{"compound": "β-ZrSi", "space_group": "Cmcm, #63", "method": "r2SCAN", "lowest ω_opt(Γ) (< 0 if imaginary) [cm⁻¹]": 159.9, "average linear thermal expansion coefficient at room temperature [10⁻⁶/K]": 7.393, "Gruneisen gamma at room temperature": 1.587, "constant-pressure heat capacity at room temperature [J/(mol K)]": 44.54, "S(298.15 K) [J/(mol K)]": 47.66, "measured": "ZrSi (phase not stated): linear thermal expansion coefficient = 8.3 10⁻⁶/K"}
{"compound": "BaSb", "space_group": "P-6m2", "method": "PBEsol", "lowest ω_opt(Γ) (< 0 if imaginary) [cm⁻¹]": 79.84, "average linear thermal expansion coefficient at room temperature [10⁻⁶/K]": 13.52, "in-plane (⊥ c) coefficient of linear thermal expansion at room temperature [10⁻⁶/K]": 11.31, "linear expansion coefficient α∥c at room temperature [10⁻⁶/K]": 17.93, "Gruneisen gamma at room temperature": 1.168, "constant-pressure heat capacity at room temperature [J/(mol K)]": 49.84}
{"compound": "GaAl3As4", "space_group": "I-42m", "method": "PET-OMAD-S (machine-learned potential)", "lowest ω_opt(Γ) (< 0 if imaginary) [cm⁻¹]": 82.84, "average linear thermal expansion coefficient at room temperature [10⁻⁶/K]": 3.967, "Gruneisen gamma at room temperature": 0.484, "constant-pressure heat capacity at room temperature [J/(mol K)]": 180.00, "S(298.15 K) [J/(mol K)]": 238.24}
{"compound": "ordered Cd0.5Zn0.5O", "space_group": "P-4m2, #115", "method": "PET-OMAD-S (machine-learned potential)", "lowest ω_opt(Γ) (< 0 if imaginary) [cm⁻¹]": 93.87, "average linear thermal expansion coefficient at room temperature [10⁻⁶/K]": 2.956, "Gruneisen gamma at room temperature": 0.429, "constant-pressure heat capacity at room temperature [J/(mol K)]": 41.74, "S(298.15 K) [J/(mol K)]": 52.62}
{"compound": "LaCaS2", "space_group": "P4/mmm, #123", "method": "PET-OMAD-S (machine-learned potential)", "lowest ω_opt(Γ) (< 0 if imaginary) [cm⁻¹]": 101.9, "average linear thermal expansion coefficient at room temperature [10⁻⁶/K]": 21.91, "in-plane (⊥ c) coefficient of linear thermal expansion at room temperature [10⁻⁶/K]": 20.80, "linear expansion coefficient α∥c at room temperature [10⁻⁶/K]": 24.14, "Gruneisen gamma at room temperature": 2.760, "constant-pressure heat capacity at room temperature [J/(mol K)]": 98.16}
{"compound": "SnHfO4", "space_group": "Pmmm, #47", "method": "PBEsol", "lowest ω_opt(Γ) (< 0 if imaginary) [cm⁻¹]": 60.81, "average linear thermal expansion coefficient at room temperature [10⁻⁶/K]": 2.672, "Gruneisen gamma at room temperature": 0.641, "constant-pressure heat capacity at room temperature [J/(mol K)]": 114.54, "S(298.15 K) [J/(mol K)]": 117.60}
{"compound": "rhombohedral Bi", "method": "PBEsol", "lowest ω_opt(Γ) (< 0 if imaginary) [cm⁻¹]": 65.85, "average linear thermal expansion coefficient at room temperature [10⁻⁶/K]": 9.678, "Gruneisen gamma at room temperature": 0.902, "constant-pressure heat capacity at room temperature [J/(mol K)]": 25.03, "S(298.15 K) [J/(mol K)]": 55.72, "measured": "linear thermal expansion coefficient = 12.7 10⁻⁶/K (polycrystal, 293 to 544 K, cast), Grüneisen parameter = 1.14 (trigonal, 298 K), heat capacity = 25.5 J/(mol K) (298.15 K, evaluated compilation), standard entropy = 56.73 J/(mol K) (rhombohedral, 298 K)"}
{"compound": "SnSi7", "space_group": "R3", "method": "PBEsol", "lowest ω_opt(Γ) (< 0 if imaginary) [cm⁻¹]": 83.70, "constant-pressure heat capacity at room temperature [J/(mol K)]": 169.92, "S(298.15 K) [J/(mol K)]": 204.56}
{"compound": "NbTiCN", "space_group": "P4/mmm, #123", "method": "PET-OMAD-S (machine-learned potential)", "lowest ω_opt(Γ) (< 0 if imaginary) [cm⁻¹]": 206.9, "average linear thermal expansion coefficient at room temperature [10⁻⁶/K]": 3.901, "in-plane (⊥ c) coefficient of linear thermal expansion at room temperature [10⁻⁶/K]": 4.322, "linear expansion coefficient α∥c at room temperature [10⁻⁶/K]": 3.059, "Gruneisen gamma at room temperature": 1.082, "constant-pressure heat capacity at room temperature [J/(mol K)]": 74.96}
{"compound": "NbRhIr2", "space_group": "P4/mmm", "method": "PBEsol", "lowest ω_opt(Γ) (< 0 if imaginary) [cm⁻¹]": 140.8, "average linear thermal expansion coefficient at room temperature [10⁻⁶/K]": 6.346, "Gruneisen gamma at room temperature": 2.275, "constant-pressure heat capacity at room temperature [J/(mol K)]": 96.80, "S(298.15 K) [J/(mol K)]": 128.16}
{"compound": "Ni2Si3", "space_group": "P63/mmc, #194", "method": "PBEsol", "lowest ω_opt(Γ) (< 0 if imaginary) [cm⁻¹]": 101.8, "average linear thermal expansion coefficient at room temperature [10⁻⁶/K]": 9.072, "Gruneisen gamma at room temperature": 1.660, "constant-pressure heat capacity at room temperature [J/(mol K)]": 110.20, "S(298.15 K) [J/(mol K)]": 115.80}
{"compound": "PtHfSi", "space_group": "Imm2, #44", "method": "PBEsol", "lowest ω_opt(Γ) (< 0 if imaginary) [cm⁻¹]": 91.32, "average linear thermal expansion coefficient at room temperature [10⁻⁶/K]": 8.430, "Gruneisen gamma at room temperature": 2.053, "constant-pressure heat capacity at room temperature [J/(mol K)]": 70.98, "S(298.15 K) [J/(mol K)]": 102.57}